First-principles data

compound	space group	case	functional	remark	result	experimental value
rhombohedral LaAlO₃	R3̄c, no. 167	-1.5% isotropic strain within the (0001) plane	GGA-PBEsol	-	lowest zone-center optical phonon frequency (negative if imaginary) -59.70 1/cm; average high-frequency dielectric constant 4.806; isotropically averaged refractive index n(λ → ∞) 2.192; Δn (n_e − n_o) -0.013	unstrained LaAlO3 (R-3c): refractive index = 2 (single crystal, at 611 nm); unstrained LaAlO3 (perovskite, R-3c): electronic permittivity = 4.51 (single crystal, FTIR reflectivity with factorized TO-LO fit)
orthorhombic AgCrSnSe₄	Imma, no. 74	-	r²SCAN	-	maximum sphere-projected spin moment 2.92 Bohr magnetons; relative energy of the lowest-lying non-altermagnetic spin structure (lowest altermagnet taken as zero) -30 meV per magnetic atom	-
tetragonal Ti₅MoCu₂	I4/mmm, no. 139	(100)-oriented surface, 11.1 Å thick film	r2SCAN+SOC	doubtful: it includes the strain energy of another functional's geometry	surface energy σ 2.05 J m-2	-
Sr5V3O12(O2)	P63/m	-	HSE	-	magnitude of the largest O magnetic moment within atomic spheres 0.34 Bohr magnetons	-
B27 TiSi	-	-0.8% isotropic strain within the (100) plane	r²SCAN	-	electronic DOS in a window of about ±0.2 eV centered on the Fermi energy 0.275 states/eV per atom; strain energy 1.847 meV per atom; average of the two in-plane principal stresses (tension taken as positive) -2.501 GPa	-
cubic Ba₂IrTaO₆	Fm3̄m, no. 225	temperature: 300 K	r²SCAN	-	frequency at 50% cumulative lattice thermal conductivity 85 1/cm; frequency at 90% cumulative lattice thermal conductivity 290 1/cm	-
La2Ag4ZnAl3	C222	Ge substituting for Al (4-fold site), 1 in 9	GGA-PBEsol	-	substitution energy E_sub -0.33 eV	-
tetragonal Rb₄LuSbCl₁₂	P4/mmm, no. 123	-	r2SCAN+rVV10	-	E above hull 0.0 meV per atom; E_coh per atom 3.47 eV/atom; density ρ 3.46 g/cc; formation enthalpy with spin-orbit coupling -1.999 eV/atom	-
Sr3Au2In4	C2/m	-	r²SCAN	-	Fermi-level density of states g(E_F) in the presence of SOC 0.47 per eV per atom	-
hexagonal SrZnSi	P6̄m2, no. 187	-	r²SCAN	-	mean atomic volume 24.0 Å3/atom	-
BaPdSi2	Pmmn	(010) surface, ending in Si over BaPd	r²SCAN	-	WF 3.76 eV	-
SnP2S6	R3	electrons	r2SCAN+SOC	-	thermoelectric power (TEP) at 900 K with doping of 1e+18 per cubic centimetre -702 μV/K; thermoelectric power (TEP) at 900 K with doping of 1e+19 per cubic centimetre -505 μV/K; thermoelectric power (TEP) at 900 K with doping of 1e+20 per cubic centimetre -312 μV/K; thermoelectric power (TEP) at 900 K with doping of 1e+21 per cubic centimetre -135 μV/K	-
rhombohedral CuGePAs	R3m, no. 160	-	N12	-	formation enthalpy 0.02 eV/atom	-
monoclinic Ce₂TaMoN₆	P2₁/c, no. 14	-	r²SCAN	-	Fermi-level density of states g(E_F) in the presence of SOC 0.44 per eV per atom	-
CaPdAu2	P4/mmm	-	r²SCAN	-	mean Bader atomic volume of calcium 11.5 Å^3; mean Bader atomic volume of palladium 18.9 Å^3; mean Bader atomic volume of gold 21.7 Å^3	-
monoclinic YAu₁₁Ga	C2/m, no. 12	-	r²SCAN	-	ε″ (interband, 3 eV) 9.3; ε″ (interband, 5 eV) 5.1	-
triclinic C₁₆H₁₂Ca₃N₂O₁₆	P1̄, no. 2	-	r2SCAN+rVV10	-	mean atomic volume 10.7 Å3/atom	-
orthorhombic WPt₂	Immm, no. 71	-	PBEsol+SOC	-	plasma frequency along the a axis 7.9 eV; ħω_p,b 4.8 eV; plasma energy along the c axis 3.5 eV	-
cubic Ni₂CuSb	Fm3̄m, no. 225	(110)-oriented surface, 6.3 Å thick film	r²SCAN	-	electronic DOS in a window of about ±0.2 eV centered on the Fermi energy 0.579 states/eV per atom	-
trigonal SrMgPd₂Si₂	P3̄m1, no. 164	-	r²SCAN	-	resistivity × MFP, worst axis 73.9 ×10⁻¹⁶ Ω m²	-
tetragonal MgZr₄Ru₅	P4/mmm, no. 123	-	r²SCAN	-	plasma energy 4.82 eV; rms electron group velocity at E_F 6.42 ×10⁵ m/s; interconnect figure of merit ρλ 14.7 ×10⁻¹⁶ Ω m²; smallest intraband plasma frequency 4.45 eV; ħω_p (max) 4.99 eV; resistivity × MFP along the best axis 13.8 ×10⁻¹⁶ Ω m²	-
O-Zr glass (33.3 at.% Zr, balance O)	-	electrons trapped by the film itself	HSE	this method missed its lab check; a learned potential made the glass; only 3 of 6 sites gave a value; often inside a band	SD of vertical charge transition level from E_VBM across defect sites (q: -1 → -2) 0.02 eV	-
CuAlF5	Immm	-	r²SCAN	-	electron density-of-states effective mass 11 m_e; effective density of states at the conduction band edge at 300 K 8.8e+20 per cm³; splitting between the lowest CB and the next like-spin CB 4.71 eV; effective mass (holes) 8.9 m_e; m_h* (DOS) 17 m_e; hole effective density of states (Nv) at 300 K 1.7e+21 per cm³	-
cubic Bi₃Co₃O₁₁	Pn3̄, no. 201	-	r²SCAN	-	modulus of rigidity (G) 79 GPa; Young's modulus of elasticity 205 GPa	-
monoclinic Cd₃In₂Br₈	C2/m, no. 12	-	r2SCAN+rVV10	-	conduction-band effective mass 0.53 m_e	-
monoclinic Cs₂SnSe₃	C2/m, no. 12	electron transport	HSE06+SOC	-	thermoelectric power (TEP) at 300 K with doping of 1e+18 per cubic centimetre -459 μV/K; thermoelectric power (TEP) at 300 K with doping of 1e+19 per cubic centimetre -275 μV/K; thermoelectric power (TEP) at 300 K with doping of 1e+20 per cubic centimetre -144 μV/K; thermoelectric power (TEP) at 300 K with doping of 1e+21 per cubic centimetre -61 μV/K	-
orthorhombic Ag₂SiTe₃	Imm2, no. 44	-	r2SCAN+rVV10	-	Ag 4d orbital occupancy per atom 9.9; mean energy of the filled silver 4d states measured from the Fermi level -4.25 eV; Si 3p orbital occupancy per atom 2.5; Te 5s orbital occupancy per atom 1.8; mean energy of the filled tellurium 5s states measured from the Fermi level -11.64 eV; Te 5p orbital occupancy per atom 4.5	-
ZrTiSe2Te2	P2/m	sheet, 1 layer	rVV10	-	cleavage energy 0.42 J m-2	-
monoclinic Na₃LiTh₂Se₆	C2/m, no. 12	-	r²SCAN	-	r2SCAN band gap before spin-orbit correction 2.77 eV	-
Y3CoAl3Si2	P-62m	-	HSE	-	computed E_g 0.00 eV	-
tetragonal LaPd₅Al₂	I4/mmm, no. 139	-	r²SCAN	-	electronic DOS in a window of about ±0.2 eV centered on the Fermi energy 0.290 states/eV per atom	-
monoclinic Ga₂O₃	-	nearest-neighbor Liᵢ–Be_Ga pair	r²SCAN	-	association energy (energy released on pairing) for Be_Ga⁰ + Liᵢ⁺¹ → (Be_Ga–Liᵢ)⁺¹ 0.46 eV; association energy (energy released on pairing) for Be_Ga⁻¹ + Liᵢ⁺¹ → (Be_Ga–Liᵢ)⁰ 1.10 eV	-